DFT results

| formula | symmetry | case | theory | volume [Å³ per atom] | observed |
|---|---|---|---|---|---|
| C$_{15}$H$_{14}$N$_{2}$O$_{3}$ | C2/c | - | r2SCAN+rVV10 | 9.3 | - |
| Ge$_{3}$Si$_{2}$C | P3m1 | - | SevenNet-0 (machine-learned potential) | 18.0 | - |
| potassium cadmium chloride (K$_{2}$CdCl$_{4}$) | Pbam | - | r2SCAN+rVV10 | 27.6 | - |
| C$_{7}$H$_{7}$NO$_{2}$Se$_{4}$ | P2$_{1}$/c | - | HSE06+D3 | 13.0 | - |
| ZrFeAl2 | P21/m | - | r²SCAN | 16.2 | - |
| lutetium tungsten oxide (Lu$_{2}$WO$_{6}$) | P321 | - | r²SCAN | 13.0 | Lu2WO6 (P2/c): volume 11.96 Å³/atom (300 K, diffraction) |
| SbGaO$_{2}$S | P4mm | - | MACE-MPA-0 (machine-learned potential) | 15.9 | - |
| Y4Rh4Ge3 | C2/c | - | r²SCAN | 19.3 | - |
| YMn12C6 | R-3m | - | r²SCAN | 10.2 | - |
| Ti$_{3}$Mo$_{2}$C$_{2}$N$_{3}$ | R3m | under 16 GPa pressure | PET-OMat-S (machine-learned potential) | 9.5 | - |
| titanium vanadium telluride (Ti$_{3}$VTe$_{8}$) | R$\bar{3}$m | - | r2SCAN+rVV10 | 27.9 | - |
| Pt$_{4}$AgTiCu$_{4}$ intermetallic | Pmmm | -1.5% equibiaxial strain in (100) | CHGNet 0.3.0 (machine-learned potential) | 14.3 | - |
| AgCu4ZnO8 | Cm | - | r²SCAN | 10.6 | - |
| Y2Si3Ge3 | C2/m | 2 + 2 superlattice | GGA-PBEsol | 19.2 | - |
| NbTa2W8 | C2/m | - | HSE | 16.3 | - |
| Sr2Pd6SnP | R-3m | - | r²SCAN | 21.5 | - |